Task: estimate the HSE06 result for Br8 Mn1 Na2 Sr1 (P2/m, no. 10).
Answer: highest Mn on-site moment magnitude within atom-centered spheres 3.64 μ_B and highest Br on-site moment magnitude within atom-centered spheres 0.11 μ_B

Task: estimate the r²SCAN result for Br1 H1 K2 O1 (P21/m, no. 11).
Answer: V_zz(O) 14.2 ×10²¹ V/m², asymmetry parameter of the electric field gradient at O 0.04, O quadrupolar coupling magnitude 8.78 MHz, highest ν_NQR(O) 2.63 MHz, V_zz(H) 4.58 ×10²¹ V/m² and asymmetry parameter of the electric field gradient at H 0.00

Q: What does r²SCAN give for the XPS W 4f signal of Cr1 S8 W3 (P-6m2, no. 187) (reference: tungsten, in space group 229)?
A: The E_B referred to the Fermi level is 32.09 eV, the XPS chemical shift is 0.69 eV, the core-level shift in the initial-state approximation is 0.42 eV and the screening correction to the initial-state core-level shift is 0.27 eV.

Q: What does r²SCAN+rVV10 give for Br8 Hg2 K1 Pd1 (P-1, no. 2)?
A: The paramagnetic Curie–Weiss temperature is -42 K.

Task: estimate the r²SCAN result for zirconia (Pbcn, no. 60).
Answer: bulk modulus B 142 GPa
In the lab, ZrO2 (P21/c) shows a bulk modulus of 159 GPa (powder, 298 K, synchrotron X-ray diffraction under hydrostatic pressure).

Task: estimate the r²SCAN + SOC result for CB electrons in Sb1 Sc1 Te3 (Pnma, no. 62) (remark: The undoped crystal's own electrons and holes change the coefficient by 10 μV/K or more up to 10¹⁸ per cm³ at 600 K and up to 10¹⁹ at 900 K, and the second set's often at heavier doping and lower temperature too. Those values hang on the gap, and on giving electrons and holes the same relaxation time. r2SCAN usually makes a gap too narrow. HSE06 gives these bands a gap of 0.95 eV).
Answer: (PF/τ)_max (300 K) 7.3 ×10¹⁰ W/(m K² s), (PF/τ)_max (600 K) 13 ×10¹⁰ W/(m K² s) and (PF/τ)_max (900 K) 17 ×10¹⁰ W/(m K² s)

Task: estimate the Hartree-Fock result for Co4 Mg1 S8 Zn1 (F-43m, no. 216) (biaxially strained by -3% in the (111) plane).
Answer: calculated minimum vertical band gap 9.906 eV

Q: What does r²SCAN+rVV10 give for Rh (001) bonded to ZrN (110)?
A: The work of separation is 4.46 J/m2, the effective work of adhesion min(W_sep, 2γ_metal) is 4.46 J/m2, the Young contact angle θ_Y is 63 deg and the interfacial distance is 1.98 angstrom.

Q: What does r²SCAN give for a random alloy of LaPd0.25Ni0.75Ge2 (Cmcm)?
A: The V/N is 20 Å³/atom.

Q: What does HSE06 give for CdZn2HgSeTe3 (Cm) (-1% biaxial strain in the (001) plane)?
A: The V/N is 30 Å³/atom.

Q: What does PBEsol give for Lu substituting for La in La3BiO6 (R-3) (1 in 12)?
A: The cell parameter a is 10.11 angstrom, the lattice constant c is 11.82 angstrom, the mean dopant-site bond length (CN = 6) is 2.282 angstrom and the per-atom volume change ΔV/V_0 is -1.617 %.

Task: estimate the HSE06 result for the point defect Mg_Ba in Ba1 Mg2 P2 (P-3m1, no. 164) (remark: further charges may be stable).
Answer: (2+/0) charge transition level above the VBM 0.13 eV and (2+/0) charge transition level below the CBM 1.66 eV

Q: What does r²SCAN give for Cr1 Mo5 W6 (P-1, no. 2)?
A: The DOS at the Fermi level is 0.49 per eV per atom.

Q: What does r²SCAN give for Ag3Cu2NiSn2 (R3m) (at 8 GPa)?
A: The DOS near E_F (about ±0.2 eV) is 0.296 states/eV per atom.

Task: estimate the r²SCAN+rVV10 result for HfSn2O6 (Pmn21).
Answer: V/N 12 Å³/atom

Q: What does r²SCAN give for A15 Cr3Pt (Pm-3n, no. 223)?
A: The Poisson's ratio ν_H in the Hill approximation is 0.389, the polycrystalline longitudinal elastic wave velocity v_l is 5.644 km s⁻¹, the transverse wave speed c_T in a polycrystalline solid is 2.408 km s⁻¹ and the Debye temperature from elastic constants is 349.9 K.